Calculated properties

Within SOGGA, NbPt2 (Immm) is found to have an average DOS within approximately ±0.2 eV of the Fermi level of 0.515 states/eV per atom and an average band velocity magnitude at E_F of 6.383 10⁵ m/s. Mn2PtGe (manganese platinum germanide) (P4/mmm) (uniaxial [100] strain of -2.4%) was studied in DFT (PBEsol), where its average DOS within approximately ±0.2 eV of the Fermi level equals 0.736 states/eV per atom, its average band velocity magnitude at E_F equals 2.723 10⁵ m/s, its spin polarization near E_F equals -8.09 %, its largest local spin magnetic moment μ_spin equals 2.570 Bohr magnetons, its strain energy equals 3.321 meV/atom and its uniaxial stress σ (positive in tension) equals -3.423 GPa. Ga3AlAs3Bi (R3m) was studied in TASK, where its average DOS within approximately ±0.2 eV of the Fermi level equals 0.020 states/eV per atom. Within HSE06 hybrid DFT, ordered Sb2Se0.5Te2.5 (Imm2) (at 1.5 gigapascals) is found to have an average DOS within approximately ±0.2 eV of the Fermi level of 0.553 states/eV per atom. LaNb2Ru3 intermetallic (P4/mmm) (biaxially strained by +1.6% in the (100) plane) was studied in r2SCAN meta-GGA, where its average DOS within approximately ±0.2 eV of the Fermi level equals 0.622 states/eV per atom, its strain energy equals 9.634 meV/atom and its mean in-plane stress σ_∥ (positive = tensile) equals 5.208 GPa. Within r2SCAN meta-GGA, CuSnZn2O4 (copper tin zinc oxide) (P2/m) is found to have an average DOS within approximately ±0.2 eV of the Fermi level of 0.152 states/eV per atom. CaNi2SiAs(100) surface (I4mm) (thickness t = 4.0 Å) was studied in DFT (PBEsol), where its average DOS within approximately ±0.2 eV of the Fermi level equals 0.715 states/eV per atom. Within TM, V8Au intermetallic (I4/mmm) (biaxially strained by +2% in the (001) plane) is found to have an average DOS within approximately ±0.2 eV of the Fermi level of 1.056 states/eV per atom. Within r²SCAN+rVV10, TiTe3 (P21/m) is found to have an average DOS within approximately ±0.2 eV of the Fermi level of 0.328 states/eV per atom. Within rev-vdW-DF2, Zr2S (zirconium sulfide) (P6_3/mmc) (at 5 gigapascals) is found to have an average DOS within approximately ±0.2 eV of the Fermi level of 0.422 states/eV per atom. Within DFT-LDA, Pt2Cu3Au3 intermetallic (P2/m) is found to have an average DOS within approximately ±0.2 eV of the Fermi level of 0.403 states/eV per atom. TiOsFeAl (F-43m) was studied in PBEsol+SOC, where its average DOS within approximately ±0.2 eV of the Fermi level equals 0.853 states/eV per atom, its largest local spin magnetic moment μ_spin equals 0.780 Bohr magnetons and its max. abs. orbital moment on a single atom equals 0.073 Bohr magnetons. SrRh3Zn2 (P6/mmm) was studied in HISS, where its average DOS within approximately ±0.2 eV of the Fermi level equals 0.380 states/eV per atom. Within DFT (PBEsol), V3Co7 intermetallic (C2/m) (biaxially strained by -0.5% in the (100) plane) is found to have an average DOS within approximately ±0.2 eV of the Fermi level of 0.963 states/eV per atom, a strain energy of 0.851 meV/atom and a mean in-plane stress σ_∥ (positive = tensile) of -2.565 GPa. Within r2SCAN meta-GGA, RhAu intermetallic (I4_1/amd) is found to have an average DOS within approximately ±0.2 eV of the Fermi level of 0.720 states/eV per atom, an average band velocity magnitude at E_F of 4.384 10⁵ m/s, a spin polarization near E_F of -52.72 % and a largest local spin magnetic moment μ_spin of 1.048 Bohr magnetons. Within HSE06 hybrid DFT, LaAu2Li2 intermetallic (I4/mmm) ((001) biaxial strain, ε_∥ = +1.6%, ε_⊥ = 0) is found to have an average DOS within approximately ±0.2 eV of the Fermi level of 0.456 states/eV per atom. Si4GeC3 (P-43m) (biaxially strained by -0.8% in the (001) plane) was studied in PBEsol+D3(BJ)+SOC, where its average DOS within approximately ±0.2 eV of the Fermi level equals 0.132 states/eV per atom. L12 Ni3Fe (Pm-3m) (-3% [110] uniaxial strain, lateral dimensions fixed) was studied in r²SCAN+rVV10, where its average DOS within approximately ±0.2 eV of the Fermi level equals 0.570 states/eV per atom, its average band velocity magnitude at E_F equals 3.933 10⁵ m/s, its spin polarization near E_F equals -56.24 %, its largest local spin magnetic moment μ_spin equals 3.159 Bohr magnetons, its strain energy equals 13.38 meV/atom and its uniaxial stress σ (positive in tension) equals -13.85 GPa. In experiments on unstrained Ni3Fe (Pm-3m), the ordered moment is 2.97 μB (for Fe, neutron diffraction). Within WC, TiRuPd2Si5 (titanium ruthenium palladium silicide) (P3m1) is found to have an average DOS within approximately ±0.2 eV of the Fermi level of 0.401 states/eV per atom. PbNiBiF (lead nickel bismuth fluoride) (P4/nmm) (+1.5% [001] uniaxial strain, lateral dimensions fixed) was studied in HSE06 hybrid DFT (remark: doubtful: the k-mesh, or the interpolation on it, may be too coarse), where its average DOS within approximately ±0.2 eV of the Fermi level equals 0.367 states/eV per atom. Within HSE06+D3(BJ), Nb2CdCl6 (niobium cadmium chloride) (C2/m) is found to have an average DOS within approximately ±0.2 eV of the Fermi level of 0.256 states/eV per atom. Within rev-vdW-DF2, LaGa2Sb (P4/mmm) is found to have an average DOS within approximately ±0.2 eV of the Fermi level of 0.432 states/eV per atom. Within PBEsol+SOC, YRh2PtB (yttrium rhodium platinum boride) (P4/mmm) is found to have an average DOS within approximately ±0.2 eV of the Fermi level of 0.056 states/eV per atom. Within r²SCAN+D3(BJ), the (10-10) surface of ThIrAl (P-62m) (18.5 Å film) is found to have an average DOS within approximately ±0.2 eV of the Fermi level of 0.635 states/eV per atom.